DFT-HSE06 gives K$_{3}$LaEr$_{2}$Se$_{6}$ (C2/m) (remark: 4f levels left out) a calculated least direct gap of 3.27 eV.

DFT-PBEsol gives Mg$_{4}$ZnCdO$_{6}$ (C2) (ε_[010] = +1%, uniaxial) a volume of 10 Å³ per atom.

AM05 gives ordered Ba$_{2}$Zn$_{2}$Si$_{0.5}$Ge$_{0.5}$Pb (Imm2) a calculated band gap of 0.0 eV.

r2SCAN with HSE06 band edges gives Eu on Sr's site in SrSiO3 (Pm-3m) a zero phonon line (hole capture at charge 0) of 3.31 eV, a relaxation energy (hole capture at charge 0) of 0.77 eV, a mean phonon energy (hole capture at charge 0) of 76 meV, a lower bound on the Huang Rhys factor (hole capture at charge 0) of 10.1, a classical barrier to nonradiative capture (hole capture at charge 0) of 2.11 eV and an emission peak if radiative (hole capture at charge 0) of 2.54 eV.

DFT-r2SCAN gives YTi$_{2}$In$_{4}$ (I4/mmm) a field gradient Vzz (In) of -10.7 ×10²¹ V/m², a field gradient's asymmetry (In) of 0.12, a quadrupole coupling size (In) of 200 MHz and a highest NQR line (In) of 33.3 MHz.

HSE06+D3 predicts that beryllium telluride (F$\bar{4}$3m) has a calculated least direct gap of 4.42 eV, a density of 5.33 g/cm³ and an energy above competing phases of -451 meV/atom. In the lab, it shows a smallest direct gap of 4.1 eV (298 K) and a density of 5.09 g/cm³ (zincblende, calculated (X-ray) density).

r2SCAN+rVV10 gives melt-quenched amorphous Zr$_{0.42}$Al$_{0.3}$Hf$_{0.28}$O$_{1.586}$N$_{0.176}$ (remark: a learned potential made the glass) a density of 6.28 g/cm³.

PET-OMat-S (machine-learned potential) gives CoMn$_{7}$B$_{4}$ (Amm2) (remark: without LO-TO splitting) a highest zone-center phonon of 594 cm⁻¹.

DFT-HSE06 predicts that ordered In$_{0.5}$Ga$_{0.5}$Bi (P3m1) has a lowest optical phonon at the zone centre (negative if imaginary) of 24.41 cm⁻¹.

full matrix elements in PBEsol, on HSE06's bands gives BaZn$_{2}$O$_{3}$ (Immm) an electron mobility from full matrix elements of 120 cm²/(V s).

DFT-r2SCAN predicts that PdAgZn4 (F-43m) has a wavelength (dip in reflectance) of 610 nm and a reflectance (dip in reflectance) of 54 %.

r2SCAN+rVV10 predicts that Cu$_{3}$P$_{2}$Se$_{8}$ (P$\bar{3}$m1) has an energy above hull of 71 meV/atom, a cohesive energy of 3.23 eV/atom and a density of 4.71 g/cm³.

r2SCAN+rVV10 predicts that CPONCl$_{2}$ (P2$_{1}$/c) has an electrons per atom (filled shells, N 2p) of 4.0, a band centre from the valence band top (filled shells, N 2p) of -4.78 eV, an electrons per atom (filled shells, Cl 3p) of 5.2 and a band centre from the valence band top (filled shells, Cl 3p) of -2.66 eV.

DFT-r2SCAN predicts that BaIn (I4/mmm) has an elastic constant (C11) of 49.1 GPa, an elastic constant (C12) of 9.1 GPa, an elastic constant (C13) of 18.4 GPa, an elastic constant (C33) of 43.4 GPa, an elastic constant (C44) of 13.3 GPa and an elastic constant (C66) of 11.4 GPa.

DFT-r2SCAN predicts that Li$_{6}$Ti$_{2}$O$_{7}$ (P$\bar{1}$) has a field gradient Vzz (Ti) of 2.23 ×10²¹ V/m², a field gradient's asymmetry (Ti) of 0.93, a quadrupole coupling size (Ti) of 13.3 MHz and a highest NQR line (Ti) of 2.59 MHz.

r2SCAN+rVV10 predicts that ReTe2Cl4 (I-4) has a nearest neighbours (Te–Cl) of 2.36 Å, a nearest neighbours (Re–Cl) of 2.50 Å and a nearest neighbours (Re–Te) of 2.60 Å.

r2SCAN shifted to the HSE06 gap gives NaCu$_{2}$AsSe$_{4}$ (I$\bar{4}$2m) a refractive index at long wavelengths of 3.12, an electronic permittivity of 9.72, a refractive index at 589 nm of 2.72, a birefringence at long wavelengths of 0.066, a birefringence at 589 nm of 0.593 and an onset of direct absorption at 1 per μm of 1.29 eV.

rVV10 predicts that MoSbBi (I4/mmm) has a lowest optical phonon at the zone centre (negative if imaginary) of 10.10 cm⁻¹.

DFT-PBEsol predicts that ReB2-type ruthenium diboride has a volume of 9 Å³ per atom. When RuB2 (Pmmn) is measured, the volume is 8.97 Å³/atom (diffraction).

DFT-r2SCAN predicts that KNb8O14 (Pbam) has a states at the Fermi level per eV per atom of its element (Nb 4d) of 0.32 and a states at the Fermi level per eV per atom of its element (O 2p) of 0.035.

DFT-PBEsol gives Ta$_{3}$W$_{2}$Ru (P4/mmm) a bulk modulus of 269 GPa.

r2SCAN and r2SCAN+rVV10 gives BaCaMgSb2 (Cmc21) a largest Pockels coefficient of 3.23 pm/V, a largest n3r of 86.9 pm/V and a largest n3r over the permittivity along the field of 4.94 pm/V.

r2SCAN, with HSE06's ε∞ gives trirutile Ta$_{2}$VO$_{6}$ a highest vibration at Γ, with the longitudinal shift of 831 cm⁻¹.

DFT-PBEsol gives AuAg (P$\bar{6}$m2) a lowest optical phonon at the zone centre (negative if imaginary) of 116.6 cm⁻¹.